First-principles data

A native lanthanum interstitial in orthorhombic LaInO₃ (Pnma, no. 62) (in the growth limit that most favours this defect) was studied in r²SCAN with HSE06 band edges (remark: further charges may be stable), where its formation energy (charge +2, Fermi level at VBM) equals 1.28 eV and its formation energy (charge +1, Fermi level at VBM) equals 4.30 eV.
Conduction electrons in orthorhombic CaZrO₃ was studied in HSE06+SOC, where its thermoelectric power at 300 K and a carrier density of 1e+18 cm⁻³ equals -480 μV K⁻¹, its thermoelectric power at 300 K and a carrier density of 1e+19 cm⁻³ equals -286 μV K⁻¹, its thermoelectric power at 300 K and a carrier density of 1e+20 cm⁻³ equals -127 μV K⁻¹ and its thermoelectric power at 300 K and a carrier density of 1e+21 cm⁻³ equals -82 μV K⁻¹.
Within DFT-r2SCAN, a substitutional antimony impurity at the indium site (site 2 of 2) in rhombohedral ordered In₀.₇₅Al₀.₂₅As (R3̄m, no. 166) (1-in-12 replacement) is found to have a mean density of states in a window of roughly ±0.4 eV centred on EF of 0.424 states/eV per atom.
a-HfSnO₄ on a GaN substrate was studied in r²SCAN with hybrid band edges (remark: a learned potential made the glass; this method failed a lab check: barrier for electrons), where its ΔEc (HfSnO₄ relative to GaN) equals 0.09 eV.
LaNi4Al6 (P-6m2) was studied in DFT-r2SCAN, where its volume per atom equals 15 A^3/atom.
Within DFT-r2SCAN, orthorhombic BaMg₇Zn₅ (Imm2, no. 44) is found to have a lightness in the CIE L*a*b* color space of 91, a CIELAB a* (+ red, − green) of -1, a CIELAB b* of 2 and a metric chroma C*ab of 2.
tetragonal MgAu₂O₄ (I4₁/a, no. 88) was studied in DFT-r2SCAN, where its electron DOS mass mde equals 4.1 m₀, its 300 K effective density of conduction-band states NC equals 2.1e+20 cm^-3, its gap to the next-higher conduction band equals 0.43 eV, its effective mass (holes) equals 0.90 m₀, its mh* (DOS) equals 4.8 m₀ and its 300 K effective density of valence-band states NV equals 2.6e+20 cm^-3.
Within r²SCAN+U, NaPuO2(CO3) (P63/mmc) is found to have a formation energy of -2.4 eV per atom.
orthorhombic Ni₅Ga (Cmmm, no. 65) was studied in DFT-r2SCAN, where its absorption cross section per unit volume of a small sphere in water from 400 to 700 nm equals 16 μm²/μm³ and its absorption cross section per unit volume of a small sphere in water from 700 to 1350 nm equals 3.6 μm²/μm³.
orthorhombic Pt₅Al₂Ge (Pbam, no. 55) was studied in DFT-r2SCAN, where its absorption cross section per unit volume of a small sphere in water from 400 to 700 nm equals 15 μm²/μm³ and its absorption cross section per unit volume of a small sphere in water from 700 to 1350 nm equals 4.7 μm²/μm³.
Within DFT-r2SCAN, kesterite Cu₂ZnSnSe₄ (under biaxial strain of +2% in the (001) plane) is found to have a lattice parameter along the a axis of 5.813 angstrom, a length of lattice vector c of 11.10 angstrom, a volumetric mass density of 5.552 g cm⁻³, a nearest-neighbor distance averaged over all atoms of 2.454 angstrom, a minimum first-shell coordination distance d_min of Cu of 2.425 angstrom and a largest Cu–ligand distance in the first coordination shell of 2.433 angstrom. In experiments on unstrained Cu2ZnSnSe4 (I-4), the density is 5.67 g/cm³. In experiments on unstrained Cu2ZnSnSe4 (I-4), a = 5.682 Å (powder XRD).
tetragonal Y₂MgPd₃Al₄ (P4̄m2, no. 115) was studied in DFT-r2SCAN, where its real part of the dielectric function at 633 nm equals -9.6 and its imaginary dielectric function ε2(633 nm) equals 8.6.
monoclinic K₂TiF₈ (C2/m, no. 12) was studied in DFT-r2SCAN, where its effective mass of electrons at an angle of 8° to the normal of the (100) plane equals 5.0 m₀.
Electrons in LiH2C5O4 (P-1) was studied in r²SCAN+SOC (remark: The electrons are so heavy that they may hop rather than move in bands, which the calculation assumes), where its thermoelectric power at 900 K and a carrier density of 1e+18 cm⁻³ equals -763 μV K⁻¹, its thermoelectric power at 900 K and a carrier density of 1e+19 cm⁻³ equals -564 μV K⁻¹, its thermoelectric power at 900 K and a carrier density of 1e+20 cm⁻³ equals -365 μV K⁻¹ and its thermoelectric power at 900 K and a carrier density of 1e+21 cm⁻³ equals -157 μV K⁻¹.
Within r²SCAN+rVV10, Pn-3m Ag2O(110) on Pbam PbZrO3(100) is found to have a work of separation of 1.36 J/m², a minimum distance across the interface d_min of 2.11 angstrom and an interface dipole of -0.02 eV.
a cubic ZrO₂(110)/ScNbO₄(110) junction was studied in r²SCAN+rVV10, where its work of separation equals 3.24 J/m², its minimum distance across the interface d_min equals 2.00 angstrom and its interface dipole equals -1.13 eV.
Within DFT-r2SCAN, monoclinic Pb₂Sn₃HgS₆ (Cm, no. 8) (remark: doubtful) is found to have a hole conductivity effective mass (directional harmonic mean) of 0.555 m₀.
triclinic BaP₈ (P1̄, no. 2) was studied in DFT-r2SCAN, where its average net Bader charge per Ba atom equals 1.44 e and its average net Bader charge per P atom equals -0.18 e.
rhombohedral ordered AgIn₀.₅Ga₀.₅ (R3̄m, no. 166) was studied in DFT-r2SCAN, where its orbital-resolved DOS at EF for Ag 4d (eV⁻¹ per Ag atom) equals 0.061, its orbital-resolved DOS at EF for In 5s (eV⁻¹ per In atom) equals 0.13, its orbital-resolved DOS at EF for In 5p (eV⁻¹ per In atom) equals 0.34, its orbital-resolved DOS at EF for Ga 4s (eV⁻¹ per Ga atom) equals 0.12 and its orbital-resolved DOS at EF for Ga 4p (eV⁻¹ per Ga atom) equals 0.39.
Within DFT-r2SCAN, tetragonal Ca₃Pd₂Pt (P4/mmm, no. 123) is found to have a bulk elastic modulus of 67 GPa.
trigonal LaAlUO₆ (P3̄1c, no. 163) was studied in DFT-r2SCAN, where its 5d orbital population per La atom (occupied states) equals 1.0, its barycentre of the filled part of the La 5d band referenced to the valence band edge Ev equals -2.67 eV, its 4f orbital population per La atom (occupied states) equals 0.2, its barycentre of the filled part of the La 4f band referenced to the valence band edge Ev equals -1.68 eV, its 3p orbital population per Al atom (occupied states) equals 0.6 and its barycentre of the filled part of the Al 3p band referenced to the valence band edge Ev equals -3.67 eV.
triclinic ordered Lu₂Se₂.₅S₀.₅ (P1̄, no. 2) was studied in DFT-r2SCAN, where its min. optical phonon freq. at Γ (imag. as negative) equals 66.24 cm⁻¹.
IrNi4CuAl4 (Cm) was studied in DFT-PBEsol, where its mean density of states in a window of roughly ±0.2 eV centred on EF equals 0.423 states/eV per atom.
Within DFT-HSE06, orthorhombic AgZnGaTe₃ (C222₁, no. 20) is found to have a theoretical Eg^dir of 1.37 eV, a theoretical band gap including spin-orbit coupling of 1.11 eV, a volumetric mass density of 5.74 g cm⁻³ and an E_hull (compound itself excluded from the hull) of 9 meV per atom.
Within vdW-DF3-opt2, Ta₂AlC MAX phase (P6₃/mmc, no. 194) is found to have a bulk elastic modulus of 200 GPa. In experiments on it, the bulk modulus is 251 GPa (MAX phase).
cubic V₆CrGe (Pm3̄, no. 200) was studied in DFT-r2SCAN, where its modulus of rigidity (G) equals 101 GPa, its Young's modulus E equals 255 GPa, its lateral contraction ratio ν equals 0.26, its volumetric mass density equals 6.78 g cm⁻³, its K equals 179 GPa and its AU equals 0.05.
hexagonal MgAg₂Ga (P6₃/mmc, no. 194) was studied in DFT-r2SCAN, where its electronic DOS at the Fermi energy equals 0.25 per eV per atom.
Within r²SCAN+rVV10, amorphous Ti₀.₄₅Zn₀.₃₁Ba₀.₁₅Ta₀.₀₉O₁.₅₉ (remark: a learned potential made the glass) is found to have a specific mass of 5.18 g cm⁻³.
triclinic C₂₀H₂₄As₂Cl₂O₄S₄ (P1̄, no. 2) was studied in DFT-HSE06, where its theoretical Eg^dir equals 3.26 eV and its theoretical band gap including spin-orbit coupling equals 3.26 eV.
A substitutional tin impurity at the indium site in hexagonal YInO₃ (P6₃cm, no. 185) (in the growth limit that most favours this defect) was studied in r²SCAN with HSE06 band edges (remark: further charges may be stable), where its formation energy (charge +1, Fermi level at VBM) equals -2.57 eV.
tetragonal ordered Ba₀.₂Ca₀.₈Mg (P4/mmm, no. 123) was studied in DFT-r2SCAN, where its average net Bader charge per Ba atom equals 0.87 e, its average net Bader charge per Ca atom equals 1.20 e and its average net Bader charge per Mg atom equals -1.13 e.
Within r²SCAN+rVV10 with HSE06 band edges, the Sr₃SiO₅(101)/cubic BN(110) heterojunction is found to have a ΔEv (Sr₃SiO₅ relative to BN) of 0.00327 eV and a ΔEc (Sr₃SiO₅ relative to BN) of -0.177 eV.